r2SCAN+rVV10 gives CsAcVS4 (P2_1/m, #11) a formation energy per atom of -1.73 eV atom⁻¹.
r2SCAN gives V6WRh (Cmmm, #65) an elastic modulus c11 of 385 GPa, an elastic modulus c12 of 151 GPa, an elastic modulus c13 of 149 GPa, an elastic modulus c22 of 306 GPa, an elastic modulus c23 of 222 GPa and an elastic modulus c33 of 311 GPa.
r2SCAN+rVV10 gives NaZn2GaTe4 (I-42m, #121) a mass density of 4.96 g/cm^3, an energy above the convex hull of competing phases of 59 meV atom⁻¹ and an atomization energy per atom of 2.75 eV atom⁻¹.
r2SCAN+U predicts that Sr2FeZrO6 (Fm-3m, #225) has a DOS(EF) of 0.13 per eV per atom.
r2SCAN gives Nb4GaC2S (P-6m2) (remark: metallic, and in good metals electrons carry most of the heat) a Pugh ratio (K/G) of 1.74, a compressional wave velocity of 6.80 km/s, a transverse acoustic velocity of 3.88 km/s, a Debye sound velocity vD of 4.31 km/s, a Debye temperature TD of 531 K and a lower limit of lattice thermal conductivity of 1.4 W m⁻¹ K⁻¹.
r2SCAN+U predicts that manganese(II,III) oxide (I4_1/amd, #141) has an energy above the convex hull of 0.0 meV atom⁻¹ and a mass density of 4.80 g/cm^3. As measured, Mn3O4 (I41/amd) has a density of 4.84 g/cm³ (tetragonal, 298 K).
PET-OMat-S (machine-learned potential) gives Hf3ZrSn2 (P-4m2, #115) ((001)-plane biaxial strain: -1.5%) (remark: without LO-TO splitting) a highest optical phonon frequency at Γ of 223 cm⁻¹.
r2SCAN+rVV10 predicts that Ba2SrIn2As4 (C2/m, #12) (evaluated at temperature T = 600 K) has a phonon frequency below which 50% of the heat is carried for a grain size of 100 nm of 41 cm⁻¹ and a phonon frequency below which 90% of the heat is carried for a grain size of 100 nm of 97 cm⁻¹.
r2SCAN predicts that V12Pt3As (Pmmm, #47) has an arsenic 4p occupation number per atom of 3.8 and a centre of gravity of the occupied As 4p states with respect to the Fermi energy of -5.08 eV.
r2SCAN+rVV10 predicts that Ca6CuN (C2/m, #12) has a formation energy per atom of -0.29 eV atom⁻¹.
r2SCAN+U+rVV10 predicts that K2TlVCl6 (P-1, #2) has a barycentre of the filled part of the V 3d band referenced to the valence band edge Ev of -1.82 eV, a chlorine 3p occupation number per atom of 5.6 and a barycentre of the filled part of the Cl 3p band referenced to the valence band edge Ev of -2.23 eV.
HSE06 gives yttrium oxide (Pbcn, #60) (under 10 GPa pressure) a calculated direct band gap of 6.075 eV. Measurements on Y2O3 (Ia-3) at ambient pressure find an optical gap of 5.61 eV (polycrystal, Tauc analysis of the UV absorption edge).